DFT results

We ran HSE06 hybrid DFT on Ru_Co in Zr3Co2PtAl3 [P-62m, hexagonal] (1 in 6) and found that its average DOS within approximately ±0.4 eV of the Fermi level is 0.346 states/eV per atom. When NaGe3P3 [Pmc2_1, orthorhombic] is calculated with BEEF-vdW, the calculated energy band gap is 1.2 eV. As measured, it has an optical gap of 2.06 eV (at an unstated temperature, by diffuse reflectance). When 2H-silver gallate is calculated with r2SCAN + spin-orbit coupling (remark: The undoped crystal's own electrons and holes change the coefficient by 10 μV/K or more up to 10¹⁸ per cm³ at 900 K, and the second set's often at heavier doping and lower temperature too. Those values hang on the gap, and on giving electrons and holes the same relaxation time. r2SCAN usually makes a gap too narrow. HSE06 gives these bands a gap of 2.05 eV), the undoped electrical conductivity over relaxation time at 900 K is 0.017 ×10¹⁸ per Ω m s. We ran r2SCAN with HSE06 band edges on the MoN–InAs(100) interface (remark: this method failed a lab check: a barrier's change between two contacts on one III–V crystal; this method failed a lab check: a barrier's change between two nitrides or other such compounds on Si or Ge) and found that its n-type Schottky barrier height is -0.671 eV and its p-type Schottky barrier height is 0.920 eV. We ran r2SCAN+U on SrCaFe(PO4)2 [P-1, triclinic] (at 600 K) and found that its cubic force at classical thermal amplitudes (% of harmonic) is 20, its Γ_4ph as a percentage of Γ_total for heat-carrying phonons is 17 and its percent of lattice heat conduction due to interband phonon tunneling is 43. We ran r2SCAN+U on CoInGaO4 [Imma, orthorhombic] (at 300 K) and found that its phonon thermal conductivity in the a direction inside one 100 nm grain is 8.8 W m⁻¹ K⁻¹, its b-axis lattice thermal conductivity of a single 100 nm grain is 9.9 W m⁻¹ K⁻¹ and its κL ∥ c (within one 100 nm grain) is 8.1 W m⁻¹ K⁻¹. When V2O3(SeO3)2 [P2_1/c, monoclinic] is calculated with r2SCAN+rVV10 shifted to the HSE06 gap, the 589 nm refractive index for polarization 36° off the c-axis is 2.15, the refractive index for 589 nm light polarised parallel to the b-axis is 2.27 and the n (λ = 589 nm, E at 47° to a) is 2.36. We ran r2SCAN meta-GGA on neutral V_Ge in Ge7Si25 [P1, triclinic] (site 1a at 0 0 0, Ge-rich) (remark: ends as Si on Ge's site beside a vacancy of Si) and found that its energy of formation with atoms fixed at their unrelaxed positions is 4.46 eV and its Δμ_tot is 0.0 μ_B. We ran HSE06 hybrid DFT on CaLa3H8 [Pm-3m] and found that its calculated energy band gap is 0.0 eV. We ran r2SCAN meta-GGA on a (10-11)-oriented CaZnGe surface [P-6m2, hexagonal] (outermost layer Ca, subsurface a half layer of Zn and 2 Ge) and found that its electron work function is 2.8 eV. We ran r2SCAN meta-GGA on La2NiIrGa [P4/nmm, tetragonal] and found that its cell volume per atom is 24 A^3/atom. When a (10-12)-oriented YbCuSi surface [P6_3/mmc, hexagonal] (outermost layer CuSi, subsurface 2 Yb) is calculated with r2SCAN meta-GGA, the atom-projected moment m of the Yb atoms closest to the surface is 0.14 μ_B. We ran r2SCAN with HSE06 band edges on V_As in AgAsTeO6 [P-31c, trigonal] (in equilibrium with the phases into which the crystal would decompose) and found that its formation energy in the -3 charge state with the Fermi level at the valence band maximum is 11.62 eV. When the hexagonal BaAgP(0001)/orthorhombic GeSe(100) heterointerface is calculated with r2SCAN+rVV10 with HSE06 band edges, the ΔEv (film relative to the substrate) is 1.18 eV and the ΔEc (film relative to the substrate) is 0.59 eV. When W2Ni3Ir4 [C2/m] is calculated with r2SCAN meta-GGA, the reflectance at a wavelength of 450 nm is 61 %, the reflectance at a wavelength of 550 nm is 58 %, the reflectance at a wavelength of 633 nm is 59 % and the reflectance at a wavelength of 650 nm is 59 %. When La6Au2S [P2_1/c, monoclinic] is calculated with r2SCAN meta-GGA, the Fermi-level density of states g(EF) in the presence of SOC is 0.95 per eV per atom. When Cd4ZnO5 [I-4, tetragonal] is calculated with r2SCAN meta-GGA, the κL along a at room temperature (BTE, r2SCAN) is 8.01 W m⁻¹ K⁻¹, the phonon thermal conductivity along b at room temperature from r²SCAN Boltzmann transport calculations is 8.01 W m⁻¹ K⁻¹, the κL along c at room temperature (r2SCAN-BTE) is 7.49 W m⁻¹ K⁻¹, the Λ at κ_cum/κL = 0.5 (r2SCAN phonon BTE, 300 K) is 59.9 nm, the Tr(κL)/3 of the isotopically pure material at room temperature (BTE, r2SCAN functional) is 8.00 W m⁻¹ K⁻¹ and the r2SCAN four-phonon scattering fraction for heat-carrying modes at room temperature is 14.4 %. We ran r2SCAN+DMFT at 600 K with a fixed double counting on MnSn [P4/nmm, tetragonal] (double counting: fixed, bands: r2scan, kelvin: 600) and found that its magnetic-ion contribution to the states at the poorer edge of the DMFT gap (0 if there is no gap or a wide band sets it) is 0.00 %. When TiTaMoRu [F-43m] is calculated with r2SCAN meta-GGA, the electron occupation of the 4d subshell per ruthenium atom is 7.3 and the band center ε_4d − EF of occupied Ru states is -2.74 eV. We ran r2SCAN meta-GGA on Ca3ZnSn2 [P4/mmm, tetragonal] and found that its ΔEf is -0.5 eV atom⁻¹. When LaMg9Ga3 [C2/m, monoclinic] is calculated with r2SCAN meta-GGA, the elastic constant C11 is 92.7 GPa, the elastic constant C12 is 25.1 GPa, the elastic constant C13 is 25.0 GPa, the elastic constant C22 is 90.8 GPa, the elastic constant C23 is 28.0 GPa and the elastic constant C33 is 92.0 GPa. We ran r2SCAN+rVV10 on Na3PrTb2Te6 [C2/m, monoclinic] and found that its density of states effective mass for electrons is 1.2 m0, its effective conduction band density of states (300 K) is 3.3e+19 cm⁻³, its gap to the next-higher conduction band is 0.27 eV, its mh* is 0.56 m0, its effective hole mass for density of states calculations is 1.0 m0 and its effective density of states in the valence band at room temperature is 2.6e+19 cm⁻³. When K2NaTiOF5 [I4, tetragonal] is calculated with TASK, the calculated energy difference ΔEg between the smallest direct and fundamental band gaps in TASK is 0.00 eV. When Ca3Cu4Zn2 [C2/m] is calculated with r2SCAN meta-GGA, the N(EF) is 0.48 per eV per atom.